Calculated properties

At the r²SCAN level, Heusler YPd2Pb(111) shows a γ_surf of 1.1 J m-2. According to HSE06, alpha-strontium manganese trioxide [P63/mmc] has a calculated lowest direct bandgap of 3.60 eV and a ρ of 5.47 g/cm^3. In experiments on SrMnO3 (4H hexagonal perovskite, P63/mmc), the band gap is 2.5 eV (film, UV-Vis transmission). At the r²SCAN level, BaAgAs [P63/mmc] shows a ρ of 6.36 g/cm^3, an E_hull (compound itself excluded from the hull) of -79 meV atom⁻¹ and an atomization energy per atom of 3.54 eV/atom. According to PET-OMAD-S (machine-learned potential), NaCl-type strontia (at 12 GPa) has a Voigt–Reuss–Hill shear modulus of 61.41 GPa, a Young's modulus (Voigt–Reuss–Hill average) of 159.2 GPa, a stiffness matrix element C11 of 277.7 GPa, a stiffness matrix element C12 of 56.29 GPa, a stiffness matrix element C44 of 40.48 GPa and a Voigt-Reuss-Hill Poisson ratio ν_VRH of 0.296. As measured, SrO (Fm-3m) at ambient pressure has a Young's modulus of 146.9 GPa (240 K, Hill average of single-crystal elastic constants), a C12 of 47 GPa and a Poisson's ratio of 0.21. As measured, SrO (cubic, Fm-3m) at ambient pressure has a C11 of 160.1 GPa (single crystal, 300 K). As measured, SrO (rocksalt, Fm-3m) at ambient pressure has a shear modulus of 59 GPa and a C44 of 55.6 GPa. According to optB88-vdW, LaAu2B2 [I4/mmm] has a calculated bandgap of 0.0 eV. According to r²SCAN, LiYbSb [Pnma] has a magnetic moment of 0.0 Bohr magnetons per atom. According to r²SCAN+rVV10, CrTh2N3 [Immm] has a maximum magnetic moment on an individual atom of 2.19 μ_B, a μ_0M_s of 0.00 T, an absolute value of the spin polarization at EF of 0.0 % and an E(lowest non-FM order) − E(FM) of -274 meV per magnetic atom. According to r²SCAN+D4, 1T-GeTe2 [P-3m1] has a formation energy of 0.1 eV/atom.